crystalline Ni3Ta on amorphous HfSiO4 with 7 O/nm² between them was studied in r²SCAN with HSE06 band edges (remark: a learned potential made the glass; doubtful), where its hole barrier equals 3.678 eV. SrCaI4 (space group Cmmm) was studied in PBEsol+D3(BJ), where its volume equals 42.3 Å³/atom. NbW3S3Se5 (space group P3m1) (-1% biaxial strain in the (0001) plane) was studied in r²SCAN-L, where its calculated band gap equals 0.00 eV. BaMn2Sn2 (space group I4/mmm, No. 139) (applied [100]–[001] shear of +2.25%) was studied in DFT-PBEsol, where its net magnetic moment equals 0.00 μB/atom. Within DFT-r2SCAN, CaMnRhGe2 (space group I-4m2) is found to have a shear modulus of 49.6 GPa, a Young's modulus of 127 GPa, a Poisson ratio of 0.28, a density of 6.34 g/cm³, a hydrostatic bulk modulus of 95.0 GPa and a universal anisotropy index of 0.12. a-Ge47Se31Te22 was studied in r²SCAN+rVV10 (remark: a learned potential made the glass), where its density equals 5.08 g/cm³. Within DFT-PBEsol, In2Si2O7 (space group C2/m) (-0.8% uniaxial strain along [010]) (remark: without LO-TO splitting) is found to have a highest zone-center phonon frequency of 1120 cm-1. In experiments on unstrained In2Si2O7 (C2/m), the highest zone-centre phonon is 1175 cm⁻¹ (infrared spectroscopy). Bi2CuS4 (space group Pnma, No. 62) was studied in r²SCAN+rVV10, where its plasma frequency equals 1.26 eV, its rms Fermi velocity equals 1.58 ×10⁵ m/s, its resistivity times mean free path equals 52.1 ×10⁻¹⁶ Ω m², its lowest plasma frequency equals 0.99 eV, its highest plasma frequency equals 1.59 eV and its resistivity times mean free path along best axis equals 34.3 ×10⁻¹⁶ Ω m².